Calculated properties

Crystal, Space group, Case, Theory, Computed minimum direct band gap [eV], observed
CaC2-type BaO2, -, -, GW (G0W0@PBE), 3.945, -
O2 Si1, "P6222, #180", -3% isotropic strain within the (0001) plane, HSE06@PBE, 7.487, "unstrained O2 Si1 (P42/mnm): optical gap = 8.75 eV (single crystal, 290 K, optical absorption threshold)"